DFT results

Calculations on CuPd$_{14}$Ge [Amm2, No. 38] with r²SCAN yield an enthalpy of formation of -0.1 eV atom⁻¹. Calculations on B2 ZnZr with r²SCAN+rVV10 yield a total magnetic moment per atom of 0.0 μB/atom. With r²SCAN, we obtain for AuCu$_5$Y$_6$ [Cmmm, No. 65] a mean Y Bader volume of 16.5 Å3, a mean Cu Bader volume of 24.8 Å3 and a mean Au Bader volume of 31.3 Å3. Experimentally, MgO (Fm-3m) has a bulk modulus of 164 GPa. With vdW-DF3-opt2, we obtain for MgO (magnesia) a compression modulus of 157 GPa. Calculations on tantalum-site titanium (TiTa) in ferroelectric lithium metatantalate with HSE06 yield a (2-/1-) level relative to the valence band maximum of 4.70 eV and a (2-/1-) level's depth below the conduction band minimum of 0.71 eV. With DD-RSH-CAM, we obtain for an oxygen monovacancy (VO) in TmOI (thulium oxide iodide) [P4/nmm, No. 129] (remark: further charges may be stable; 4f levels left out) a (1+/2+) level relative to the valence band maximum of 1.79 eV, a (1+/2+) level's depth below the conduction band minimum of 3.19 eV, a (0/1+) level relative to the valence band maximum of 2.87 eV and a donor ionization energy (0/1+) of 2.11 eV. Calculations on a NaInS$_2$(10$\bar{1}$4) [R$\bar{3}$m]/FeS$_2$(100) [Pa$\bar{3}$] stack with r²SCAN+rVV10 with HSE06 band edges yield a VBO (film relative to the substrate) of -0.298 eV and a CBO (film relative to the substrate) of 0.267 eV. With HSE06, we obtain for TaTiCaLiO$_6$ [P2$_1$, No. 4] a calculated E$_g$ (direct) of 4.88 eV and a calculated energy gap including spin-orbit interaction of 4.84 eV. With PBE0, we obtain for C on N's site next to Ti on Al's site in wurtzite AlN [P63mc] (remark: C_N–Ti_Al(+4) may not be converged) an E$_b$ for C$_\text{N}$ (q = +3) + Ti$_\text{Al}$ (q = +1) ⇌ (C$_\text{N}$-Ti$_\text{Al}$) (q = +4) (positive if bound) of -0.82 eV. With r²SCAN, we obtain for ZnMgGeO$_4$ [P4$_1$22, No. 91] an enthalpy of formation of -2.2 eV atom⁻¹. With r²SCAN+rVV10 with HSE06 band edges, we obtain for Cu on Al's site in CuHg2AlSe4 [I-4] (in the growth that favours it most) (remark: further charges may be stable) a formation energy in the -1 charge state with the Fermi level at the valence band maximum of 0.87 eV and a formation energy in the -2 charge state with the Fermi level at the valence band maximum of 1.84 eV. Measurements on SiO2 (amorphous) find an electron mass of 0.5 m_e (film, tunnelling effective mass, thermally grown thin oxide, Fowler-Nordheim tunnelling). Calculations on SiO$_2$ (silicon dioxide) [R$\bar{3}$, No. 148] with r²SCAN yield a m$_e$* in the ab plane of 0.61 m0 and an effective electron mass in the c direction of 0.62 m0. With r²SCAN+D3(BJ), we obtain for a 2D sheet of FeOCl-type zirconium chloronitride (3-layer slab) a cleavage energy E$_{cl}$ of 0.3 J/m2. Calculations on the Zn$_9$Mg$_2$Ca (100) surface [C2/m, No. 12] (12.7 Å thick) with HSE06 yield an electron work function of 4.2 eV. With r²SCAN, we obtain for Ni$_6$MnHf [P4/mmm, No. 123] a volume per atom of 12 Å³/atom. With r²SCAN, we obtain for LaNiPN [P4/nmm] an ε″ (interband, 0.5 eV) of 9.9, an ε″ (interband, 0.75 eV) of 16, an ε″ (interband, 1 eV) of 7.6, an ε″ (interband, 1.25 eV) of 4.2, an ε″ (interband, 1.5 eV) of 7.6 and an ε″ (interband, 2 eV) of 5.0. With r²SCAN+U, we obtain for NdTiO3 [Pnma] a principal EFG component V$_{zz}$ at the Ti site of 6.78 ×10²¹ V/m², a titanium electric field gradient (EFG) asymmetry parameter of 0.64, a magnitude of the Ti quadrupole coupling constant of 40.5 MHz and a highest ν$_{NQR}$(Ti) of 8.31 MHz. With r²SCAN, we obtain for AlCd$_2$AgS$_4$ [I$\bar{4}$2m, No. 121] (calculated at 300 K) a phonon frequency below which 50% of the heat is carried of 24 cm^-1 and a phonon frequency below which 90% of the heat is carried of 70 cm^-1. With r²SCAN, we obtain for CdNaSbS$_3$ [C2/c, No. 15] a static relative permittivity of 15. Measurements on Mo2N (I41/amd) find a density of 9.3 g/cm³ (β, tetragonal). Calculations on tetragonal dimolybdenum nitride with r²SCAN yield a density of 9.53 g/cc, a decomposition energy ΔE$_d$ (compound minus competing phases) of 44 meV atom⁻¹, a cohesive energy (E$_{coh}$) of 5.67 eV atom⁻¹ and a total density of states (TDOS) at E$_F$ of 0.68 per eV per atom. Calculations on the InTi$_3$N (130) surface [Cmcm, No. 63] with r²SCAN yield an electron work function of 3.9 eV. Calculations on Sn$_3$Ti$_5$S [P6$_3$/mcm, No. 193] with r²SCAN yield a 11 component of the elastic stiffness tensor in Voigt notation of 236 GPa, a 12 component of the elastic stiffness tensor in Voigt notation of 83.6 GPa, a 13 component of the elastic stiffness tensor in Voigt notation of 61.3 GPa, a 33 component of the elastic stiffness tensor in Voigt notation of 210 GPa and a 44 component of the elastic stiffness tensor in Voigt notation of 73.1 GPa. Calculations on Cu$_2$Mg$_2$Ge [C2/c, No. 15] with r²SCAN yield an unscreened Drude plasma energy of 4.96 eV, a lowest unscreened intraband plasma energy over electric-field directions of 3.90 eV, a position of the lowest plasmon resonance of 13.82 eV, a plasmonic figure of merit −ε′/ε″ at 633 nm of 0.14, a solar absorptivity of the opaque material of 36 % and a VLT (10 nm film) of 21 %. With HSE06, we obtain for the fluorine–magnesium complex (F$_\text{i}$–Mg$_\text{Zn}$) in InGaZnO$_4$ (indium gallium zinc oxide) [P2/m, No. 10] (ordered alloy structure) (remark: Mg_Zn–F_i can rearrange into a lower defect; F_i can rearrange into a lower defect) an E$_b$ for Fermi level at the valence band maximum (positive if bound) of 0.28 eV, an E$_b$ for Fermi level in the middle of the gap (positive if bound) of 0.32 eV, an E$_b$ for Fermi level at the conduction band minimum (positive if bound) of 0.32 eV and an E$_b$ for neutral defects (positive if bound) of 0.31 eV.